{"formula": "Ba2Mn3CuAs3Te", "sg": "P4/nmm", "xc": "r²SCAN", "heat of formation [eV atom⁻¹]": -0.94}
{"formula": "Ca3MgFe2(CO3)6", "sg": "P-1", "case": "at 300 K", "xc": "r2SCAN+U", "lattice thermal conductivity along the a axis within a single 100 nm grain [W/m·K]": 3.6, "intragranular κ_lat along the b axis (grain size 100 nm) [W/m·K]": 3.5, "grain-interior phonon thermal conductivity parallel to c at 100 nm grain size [W/m·K]": 2.6}
{"formula": "P42/mnm TiO2(100) on C2/m Al2O3(100)", "xc": "r2SCAN+rVV10 with HSE06 band edges", "band offset VBM(TiO2) − VBM(Al2O3) [eV]": 0.03, "band offset CBM(TiO2) − CBM(Al2O3) [eV]": -3.23}
{"formula": "MgHg2Zn3S6", "sg": "P3m1", "case": "at 1.5 GPa", "xc": "PBEsol", "min. optical phonon freq. at Γ (imag. as negative) [cm-1]": 19.76}
{"formula": "V3W2O12", "sg": "Pbcn", "xc": "r2SCAN+U", "J_s [T]": 0.13, "spin polarization at the Fermi level [%]": 100}
{"formula": "film of trigonal Sc2C (01-11) on tetragonal Sr3SiO5 (101)", "xc": "r2SCAN+rVV10", "remark": "this method failed a lab check: work of separation", "ideal work of separation (W_sep) [J/m2]": 1.63}
{"formula": "Nb5W2Mo5", "sg": "C2/m", "xc": "r²SCAN", "heat of formation [eV atom⁻¹]": -0.08}
{"formula": "Pm-3m BaNbO3(111) on R-3m Bi2Te3(0001)", "xc": "r2SCAN+rVV10", "minimum interfacial distance [Å]": 2.66}
{"formula": "BaRh2Zn", "sg": "Pmmn", "xc": "r²SCAN", "Ba 5d PDOS at E_F (states/eV/Ba atom)": 0.17, "Rh 4d PDOS at E_F (states/eV/Rh atom)": 1.36, "Zn 3d PDOS at E_F (states/eV/Zn atom)": 0.019}
{"formula": "YNbRu2", "sg": "P4/mmm", "xc": "r²SCAN", "ratio of absorption cross-section to particle volume for a small sphere suspended in water at wavelengths of 400 to 700 nm [μm²/μm³]": 9.6, "ratio of absorption cross-section to particle volume for a small sphere suspended in water at wavelengths of 700 to 1350 nm [μm²/μm³]": 4.2}
{"formula": "BaSr2CdO4", "sg": "Cmcm", "xc": "r²SCAN", "hole effective mass along the a axis [m₀]": 3.6, "hole eff. mass (c direction) [m₀]": 16, "m*_h,b [m₀]": 23}
{"formula": "SrCaMgF6", "sg": "P-31c", "xc": "r²SCAN", "maximum polar-mode LO frequency ω_LO [cm-1]": 528}
{"formula": "In2TeS4", "sg": "I4/m", "case": "at 300 K", "xc": "r2SCAN+rVV10", "median phonon mean free path for heat conduction [nm]": 48, "thermal-conductivity-weighted median phonon group velocity [km/s]": 1.9, "median relaxation time τ of the heat carriers [ps]": 23}
{"formula": "4H-SiC", "case": "sulfur–phosphorus defect pair (S_{C}–P_{C})", "xc": "HSE06", "defect magnetic moment μ in the q = +3 state [μB]": 0, "defect magnetic moment μ in the q = +2 state [μB]": 1, "defect magnetic moment μ in the q = +1 state [μB]": 0, "defect magnetic moment μ in the q = 0 state [μB]": 1}
{"formula": "CuGeO3", "sg": "P21/c", "xc": "HSE06", "calculated band gap [eV]": 3.37, "experiment": "CuGeO3 (Pmma): optical gap = 3.5 eV (roughly, at an unstated temperature, from the absorption edge)"}
{"formula": "Au4Al2Sn", "sg": "R-3m", "xc": "r²SCAN", "⟨V_Bader⟩(Au) [Å^3]": 24.7, "⟨V_Bader⟩(Al) [Å^3]": 6.5, "⟨V_Bader⟩(Sn) [Å^3]": 22.8}